DFT-r2SCAN run on Hf2FeN [P63/mmc] (remark: doubtful) finished: energy of formation = -0.82 eV/atom
DFT-r2SCAN run on La3AgAl3Ge2 [P-62m], (10-10) surface, 6.3 Å film finished: density of states within about 0.2 eV of the Fermi level = 0.339 states/eV per atom
r2SCAN+rVV10 with HSE06 band edges run on cubic RuAl(100)/rhombohedral Y6WO12(11-20) stack (remark: this method failed a lab check: a barrier's change between two metals on one substrate) finished: electron barrier = 0.95 eV, hole barrier = 3.46 eV
DFT-r2SCAN run on YRh4Al3 [R-3m] finished: absorption of a small sphere in water (400 to 700 nm) = 17 μm²/μm³, absorption of a small sphere in water (700 to 1350 nm) = 4.9 μm²/μm³
r2SCAN+U run on Mn2InSbO6 [P1], elements: metals finished: energy of the cheapest swap of two unlike atoms = 0.03 eV
r2SCAN with HSE06 band edges run on CrVO4-type indium vanadate, vanadium interstitial finished: transition level above valence band (+5/+4) = 0.93 eV, transition level below conduction band (+5/+4) = 3.78 eV, transition level above valence band (+4/+2) = 2.12 eV, transition level below conduction band (+4/+2) = 2.59 eV, transition level above valence band (+2/+1) = 2.56 eV, transition level below conduction band (+2/+1) = 2.15 eV
DFT-r2SCAN run on LaMgGe [Pnma] finished: energy of formation = -0.70 eV/atom
TASK run on BaCaScTaO6 [F-43m] (remark: doubtful) finished: hole mass (harmonic mean over directions) = 1.301 m_e
r2SCAN shifted to the HSE06 gap with spin–orbit coupling run on KAg2BiCl6 [R3] finished: refractive index at long wavelengths = 1.95, electronic permittivity = 3.81, refractive index at 589 nm = 2.03, birefringence at long wavelengths = 0.030, birefringence at 589 nm = 0.040, Abbe number = 14
DFT-r2SCAN run on V6W5Al [Immm] finished: elastic constant (C44) = 75.1 GPa, elastic constant (C55) = 107 GPa, elastic constant (C66) = 71.8 GPa
DFT-PBEsol run on SnSb3 [Pmm2] (remark: doubtful: it relaxed to a cell whose proportions differ from the given one's by over 8%) finished: density of states within about 0.2 eV of the Fermi level = 0.499 states/eV per atom, mean Fermi velocity = 6.858 10⁵ m/s, energy relative to the R-3m structure = 10.02 meV/atom
DFT-r2SCAN run on Pb2SmAl3O8 [Pn-3m] (remark: has imaginary modes) finished: most imaginary phonon frequency = -29 cm-1, highest phonon frequency = 991 cm-1
DFT-r2SCAN run on Cs2KPdF6 [I4/mmm] finished: energy of formation = -2.50 eV/atom
DFT-PBEsol run on Pb2Zn2STe2Se [Pm] (remark: doubtful) finished: mean electronic relative permittivity = 12.64, long-wavelength refractive index (mean over directions) = 3.555
DFT-PBEsol run on Pt3Au12Ag [P4/mmm] finished: density of states within about 0.4 eV of the Fermi level = 0.358 states/eV per atom
r2SCAN with HSE06 band edges run on delafossite CuGaO2 [R-3m], interstitial Ga (remark: further charges may be stable) finished: unpaired electrons (charge +3) = 0.00, unpaired electrons (charge +2) = 1, unpaired electrons (charge +1) = 0.00
DFT-r2SCAN run on NaZn4As3 [R-3m], ε_[11-20] = -1.6%, uniaxial finished: volume = 20.0 Å³/atom; vs measured: unstrained NaZn4As3 (R-3m): volume 20.61 Å³/atom (200 K, diffraction)
DFT-r2SCAN run on 2H-silicon carbide [P63mc], calculated at 300 K finished: lattice thermal conductivity (a) = 500 W/(m K), lattice thermal conductivity (b) = 500 W/(m K), lattice thermal conductivity (c) = 430 W/(m K); vs measured: SiC (4H, P63mc): thermal conductivity 345 W/(m K) (single crystal, along c, 300 K, semi-insulating); SiC (hexagonal α, P63mc): thermal conductivity 490 W/(m K) (single crystal, in the basal plane, 298 K)
r2SCAN+rVV10 run on C30H22Co2N4O10 [P-1] finished: elastic constant (C45) = 0.7 GPa, elastic constant (C46) = 1.9 GPa, elastic constant (C56) = 3.2 GPa
BLYP+D3 run on C28H24N2O4S4 [P-1] finished: theoretical smallest direct gap = 1.389 eV
r2SCAN+rVV10 run on C26H32Cl2MnN4O2 [P-1] finished: energy of formation = -0.23 eV/atom
DFT-r2SCAN run on TmMoO4Br [P-1] finished: volume = 17.2 Å³/atom
DFT-r2SCAN run on ScCo3Al2 [P-3m1] finished: mean Bader charge (Sc) = 1.45 e, mean Bader charge (Co) = -1.59 e, mean Bader charge (Al) = 1.67 e
HSE06 with spin–orbit coupling run on CaTiTeO6 [P312], electrons finished: Seebeck coefficient at 900 K (doping 1e+18 per cm³) = -642 μV/K, Seebeck coefficient at 900 K (doping 1e+19 per cm³) = -445 μV/K, Seebeck coefficient at 900 K (doping 1e+20 per cm³) = -252 μV/K, Seebeck coefficient at 900 K (doping 1e+21 per cm³) = -89 μV/K